[PBEsol] MnFe2Pt3 (P4/mmm) (remark: not the ground state; without LO-TO splitting): maximum zone-center phonon frequency (no LO-TO splitting) = 222 cm⁻¹
[r2SCAN] Ca3Ag2Zn7 (R-3m): G = 29.5 GPa, Young's modulus of elasticity = 76.8 GPa, negative ratio of transverse to axial strain = 0.30, density = 5.80 g cm⁻³, bulk modulus (K) = 63.6 GPa, universal anisotropy factor AU = 0.25
[r2SCAN with spin–orbit coupling] Sr2ZnSbP (P2_1/m): Eg (r2SCAN+SOC) = 0.68 eV
[HSE06] HoYSe2Br2 (Pmm2) (remark: 4f levels left out): computed E_gap = 3.2 eV
[r2SCAN] Li2AuCu3 (P4/mmm): lowest zone-centre optic mode frequency (negative when imaginary) = 92.47 cm⁻¹
[r2SCAN+rVV10] BaGa2Te4 (Cccm), calculated at 300 K: frequency at 50% cumulative lattice thermal conductivity for 100 nm grains = 37 cm⁻¹, frequency at 90% cumulative lattice thermal conductivity for 100 nm grains = 98 cm⁻¹
[r2SCAN] HfZrTa2Se8, neutral Va_Se center (next to 2 Hf and 1 Ta) in a sheet, relative to the pure elements, supercell of 36 atoms: formation enthalpy = 2.7 eV
[r2SCAN] KBaYWO6 (P4/nmm): volume = 15 Å3/atom
[G₀W₀@HSE06] CsCu2Cl3 (Cmcm): min. Eg^dir (G0W0, HSE06 start) = 3.99 eV, minimum direct gap minus fundamental gap (G0W0 on HSE06) = 0.00 eV; vs measured: CsCu2Cl3 (Cmcm): optical gap = 4.33 eV (film, 90 K, optical absorption)
[r2SCAN] RhAsSe (Pca2_1): G = 91.1 GPa, Young's modulus of elasticity = 225 GPa, negative ratio of transverse to axial strain = 0.24, density = 8.01 g cm⁻³, bulk modulus (K) = 142 GPa, universal anisotropy factor AU = 0.26; vs measured: RhAsSe (pyrite-type derivative): density = 8.16 g/cm³ (298 K, X-ray density)
[r2SCAN] VCoIrAl (F-43m): volume = 13 Å3/atom
[r2SCAN] Nb3V2B6 (Cmmm): volume-specific absorption cross-section σ_abs/V of a small sphere in H₂O (400–700 nm) = 13 μm²/μm³, volume-specific absorption cross-section σ_abs/V of a small sphere in H₂O (700–1350 nm) = 4.9 μm²/μm³
[r2SCAN] Zr3NiRu2 (P4/mmm): bulk elastic modulus = 171 GPa
[r2SCAN] marcasite LiO2 (Pnnm): magnetic moment = 0.0 μB/atom
[r2SCAN] La6RhPd3 (P21/c): DOS at the Fermi level = 0.87 per eV per atom
[r2SCAN+rVV10 with HSE06 band edges] 1L-InOCl/1L-SnSe2: conduction band offset Ec(InOCl) − Ec(SnSe2) = 0.590 eV
[r2SCAN] SrGe2O5 (100) surface (P-1), terminated by O over Sr: surface energy = 0.9 J/m²
[r2SCAN+rVV10] AuSO4 (P-1): Bader volume averaged over Au sites = 22.4 Å³, Bader volume averaged over S sites = 3.7 Å³, Bader volume averaged over O sites = 14.7 Å³
[r2SCAN] PdSe2 (Pa-3): DOS at the Fermi level = 0.60 per eV per atom
[r2SCAN] Hf3CuAl3Ge2 (P-62m): real part of the dielectric constant at a wavelength of 633 nm = 8.2, imaginary dielectric function ε2(633 nm) = 25
[r2SCAN] Na3SiO3(OH)·H2O (P21/c): pressure derivative of the band gap = 110 meV/GPa, computed ∂Eg/∂(ln V) = -5.69 eV, computed volume deformation potential of the minimum direct band gap = -5.77 eV, bulk modulus (K) = 51.8 GPa
[r2SCAN] Mg3ZnIn (C2/m): unscreened Drude plasma energy = 7.35 eV, smallest principal Drude plasma energy ħω_p = 6.97 eV, lowest plasmon frequency = 11.43 eV, localised surface plasmon Q factor (−ε1/ε2) for 633 nm light = 1.8, solar absorptance of an opaque sample = 14 %, visible light transmission (VLT) through a 10 nm film = 15 %
[HSE06] melt-quenched amorphous O-Hf-Si-N (18.2 at.% Hf, 18.2 at.% Si and 18.2 at.% N, balance O), holes trapped by the film itself, arithmetic mean over sites (remark: this method failed its lab check in oxides; a learned potential made the glass): transition level ε(+2/+1) measured from the VBM = 0.74 eV, transition level ε(+2/+1) measured down from the CBM = 3.64 eV, transition level ε(+1/0) measured from the VBM = 0.72 eV, transition level ε(+1/0) measured down from the CBM = 3.67 eV, transition level ε(+2/0) measured from the VBM = 0.73 eV, transition level ε(+2/0) measured down from the CBM = 3.65 eV
[r2SCAN+rVV10] CsBa2Br5 (P21/c): root-mean-square displacement of Cs along one axis at 0 K = 0.051 Å, root-mean-square displacement of Ba along one axis at 0 K = 0.043 Å, root-mean-square displacement of Br along one axis at 0 K = 0.054 Å